HSE06 predicts that La2MnO2Se2 (Cmc21) has a theoretical smallest direct band-gap energy E_g,dir of 2.69 eV.

PBEsol predicts that HfO2 (P42/nmc) (at 5 GPa) has a V/N of 10.5 Å3/atom. Measurements on HfO2 (P21/c) at ambient pressure find a volume of 11.53 Å³/atom (diffraction).

r2SCAN gives Dy₂CuGe₄O₁₂ (P1̄, no. 2) an elastic modulus c44 of 45.0 GPa, an elastic modulus c55 of 56.8 GPa, an elastic modulus c66 of 48.8 GPa, an elastic modulus c14 of -10.8 GPa, an elastic modulus c15 of -2.3 GPa and an elastic modulus c16 of -13.7 GPa.

r2SCAN with HSE06 band edges gives the point defect F_O in SrCuSbOSe₂ (P2₁/m, no. 11) (under the most favorable growth conditions for the defect) a formation energy for E_F in the middle of the band gap of 1.17 eV.

HSE06+SOC gives p-type conduction in TeSe₃O₉ (Cc, no. 9) (remark: The holes are so heavy that they may hop rather than move in bands, which the calculation assumes) a Seebeck coefficient at 900 K and a carrier concentration of 1e+18 cm⁻³ of 808 μV/K, a Seebeck coefficient at 900 K and a carrier concentration of 1e+19 cm⁻³ of 610 μV/K, a Seebeck coefficient at 900 K and a carrier concentration of 1e+20 cm⁻³ of 411 μV/K and a Seebeck coefficient at 900 K and a carrier concentration of 1e+21 cm⁻³ of 209 μV/K.

r2SCAN+rVV10 gives InAl₅Sb₆ (Cm, no. 8) a modulus of rigidity (G) of 28 GPa and an elastic modulus (E) of 70 GPa.

r2SCAN+rVV10 predicts that TlDyTe₂ (R3̄m, no. 166) (T = 300 K) has a κ_L ∥ a (within one 100 nm grain) of 1.1 W/m·K, an intragrain lattice thermal conductivity along b for a grain size of 100 nm of 1.1 W/m·K and an intragranular κ_lat along the c axis (grain size 100 nm) of 0.79 W/m·K.

r2SCAN predicts that Sr₃Ga₂N₄ (Pnna, no. 52) has a splitting of the top two valence bands of 0.00 eV.

r2SCAN+rVV10 predicts that indium arsenide (R3m, no. 160) has a K_0 of 60 GPa. Experimentally, InAs (cubic, F-43m) has a bulk modulus of 58 GPa.

r2SCAN predicts that HfMoMn4 (F-43m) has an absorption cross section per unit volume of a small sphere in water from 400 to 700 nm of 11 μm²/μm³ and an absorption cross section per unit volume of a small sphere in water from 700 to 1350 nm of 3.8 μm²/μm³.

r2SCAN gives Mg2Ag2Au5 (P-1) a Drude plasma energy ħΩ_p of 6.83 eV, a root-mean-square Fermi velocity of 10.8 ×10⁵ m/s, a product of electrical resistivity ρ and carrier mean free path λ of 11.9 ×10⁻¹⁶ Ω m², a minimum plasma frequency of 6.16 eV, a max. plasma freq. of 7.43 eV and a ρ_0λ along the best axis of 10.1 ×10⁻¹⁶ Ω m².

r2SCAN predicts that LaB₂C₂ (P4/mbm, no. 127) has a magnitude of C_Q(B) of 1.53 MHz, a highest B NQR frequency of 0.770 MHz, a principal EFG component V_zz at the C site of 2.07 ×10²¹ V/m² and an asymmetry parameter of the electric field gradient at C of 0.08.